Calculated properties

Within HSE06, AlSr₂AsO₆ in Fm-3m, No. 225 is found to have a calculated min. direct gap of 3.444 eV, a G_VRH of 131.9 GPa, a Young's modulus (Voigt–Reuss–Hill average) of 320.7 GPa, a VRH Poisson's ratio of 0.216, a speed of sound (longitudinal, polycrystalline) of 7.913 km/s and a polycrystalline transverse sound velocity of 4.764 km/s.
Within HSEsol, GaP in Pa-3 is found to have a calculated min. direct gap of 0.806 eV. When GaP (F-43m) is measured, the smallest direct gap is 2.9 eV (300 K).
Within DD-PBE0, PtZrHfS₆ in Cm, No. 8 is found to have a calculated min. direct gap of 1.778 eV.
Within HISS, CdS(100) surface in P4₂/mnm, No. 136 (10.6 Å thick layer) is found to have a calculated min. direct gap of 2.933 eV. When bulk CdS (P63mc) is measured, the band gap is 2.42 eV.
Within HSE06, α-cristobalite GeO2 in P41212 (+2.25% uniaxial strain along [100]) is found to have a calculated min. direct gap of 5.523 eV. In the lab, unstrained GeO2 (rutile, P42/mnm) shows a band gap of 4.68 eV.
Within SCAN, ZnHgMg₃Te₅ in R3m, No. 160 is found to have a calculated min. direct gap of 0.760 eV.
Within HSE06+D3(BJ), Tl₂O₂ClI in Pmm2, No. 25 is found to have a calculated min. direct gap of 0.931 eV.
ZnBaAsH in P4/nmm, No. 129 was studied in TASK, where its calculated min. direct gap equals 1.008 eV.
HfSSe in P3m1, No. 156 (at 2 GPa) was studied in evGW0@r2SCAN, where its calculated min. direct gap equals 2.100 eV.
RbMgSbI6 in P312 was studied in RS-DDH, where its calculated min. direct gap equals 3.868 eV.
Within evGW0@PBEsol, GaNbO4 in I-4 (+1% uniaxial strain along [110]) is found to have a calculated min. direct gap of 7.320 eV.
A sheet of HfTi2Se6 in P-31m (1 layer) was studied in r2SCAN+rVV10 (remark: doubtful: the gap is so narrow that the bands may be crossed or inverted), where its calculated min. direct gap equals 0.501 eV.